geikielite (magnesium titanate) [R-3, No. 148], (10-11) surface plane, 16.7 Å thick by HSE06 hybrid DFT → theoretical band gap 5.2 eV; vs measured: bulk MgTiO3 (geikielite, R-3): band gap 3.7 eV
B1 neptunium monosulfide, (001)-plane biaxial strain: +2.4% by DFT-LDA → theoretical band gap 0.0 eV
elpasolite cesium silver bismuth bromide by HSE06 hybrid DFT → theoretical band gap 2.1 eV; vs measured: band gap 2.19 eV (double perovskite)
Rh2PdIn2S2 (rhodium palladium indium sulfide) [C2/m, No. 12] by HSE06 hybrid DFT → theoretical band gap 0.0 eV
monoclinic thallium gallium diselenide [C2/c, No. 15], r2SCAN+rVV10 optimized structure by G0W0@PBE → theoretical band gap 2.1 eV; vs measured: band gap 1.93 eV (indirect)
K2AgP (potassium silver phosphide) [Cmcm, No. 63] by HSE06 hybrid DFT → theoretical band gap 1.8 eV
Na2S4O6·2H2O [C2, No. 5] by HSE06 hybrid DFT → theoretical band gap 4.9 eV
intermetallic La3Cd4 [Immm, No. 71], at the lattice parameters of La3Ga4 by HSE06 hybrid DFT → theoretical band gap 0.0 eV
Ti3ZnGa3Ge2 (titanium zinc gallium germanide) [P-62m, No. 189], at the lattice parameters of Sc3ZnGa3Ge2 by HSE06 hybrid DFT → theoretical band gap 0.0 eV
AgSnSb (silver tin antimonide) [F-43m, No. 216], uniaxially strained by +1.5% along [001] by HSE06 hybrid DFT → theoretical band gap 0.0 eV
In5As4Sb [I-4m2, No. 119] by HISS+SOC → theoretical band gap 0.4 eV
Gd2S3-type Y2O3 [Pnma] by G0W0 with spin-orbit coupling → theoretical band gap 4.8 eV; vs measured: Y2O3 (Ia-3): band gap 5.6 eV (approximate value)
intermetallic CaPtCuGa2 [P4/nmm, No. 129], (1 0 0) surface plane, 4.3 Å thick by SG4 → theoretical band gap 0.0 eV
GdAgOSe [P4/nmm, No. 129], at the lattice parameters of LaAgOSe by HSE06 hybrid DFT → theoretical band gap 1.8 eV
WAs6O12 [R-3, No. 148] by HSE06 hybrid DFT → theoretical band gap 3.5 eV
RbSO4F [P-1, No. 2] by HSE06 hybrid DFT → theoretical band gap 5.2 eV
Nb4MoMn5 [P4/mmm] by r2SCAN meta-GGA → theoretical band gap 0.0 eV
RbAlPH [P63mc, No. 186] by HSE06 hybrid DFT → theoretical band gap 3.0 eV
Li4SnTe4 (lithium tin telluride) [Aea2, No. 41] by HSE06 hybrid DFT → theoretical band gap 2.0 eV
ScPd6Pb [P4/mmm] by r2SCAN meta-GGA → theoretical band gap 0.0 eV
K3ScGe2O7 [P63/mmc, No. 194] by HSE06 hybrid DFT → theoretical band gap 4.9 eV
intermetallic Ta3ZrW2 [P4/mmm, No. 123] by HSE06 hybrid DFT → theoretical band gap 0.0 eV
Li4I3Br [Pmn21, No. 31] by HSE06 hybrid DFT → theoretical band gap 5.5 eV
Rb4HClBr2 [P2/m, No. 10] by HSE06 hybrid DFT → theoretical band gap 4.5 eV
K3Na2SiP3 [Cmce, No. 64] by r²SCAN+rVV10 → theoretical band gap 1.7 eV
ZnHfN2 (zinc hafnium nitride) [P3m1, No. 156] by LDA+SOC → theoretical band gap 2.1 eV
Na4MoO2N2 [P-1, No. 2] by HSE06 hybrid DFT → theoretical band gap 3.5 eV
La5YMo2O12 (lanthanum yttrium molybdenum oxide) [P1, No. 1] by HISS (remark: not the ground state) → theoretical band gap 3.4 eV
intermetallic La2Au3Ga4Al [P-4m2, No. 115] by r2SCAN meta-GGA → theoretical band gap 0.0 eV
chalcopyrite CuBS2, under uniaxial strain of +4.5% in the [001] direction, other dimensions fixed by HSE06 hybrid DFT → theoretical band gap 3.1 eV; vs measured: unstrained CuBS2 (I-42d): band gap 3.61 eV (powder, UV-Vis diffuse reflectance)
Lu2V2O7 (lutetium vanadium oxide) [P1, No. 1] by HSE06 hybrid DFT → theoretical band gap 1.7 eV
cristobalite-like GeSe2 [I-42d] by HSE06 hybrid DFT → theoretical band gap 2.4 eV; vs measured: GeSe2 (amorphous): optical gap 2.1 eV (298 K)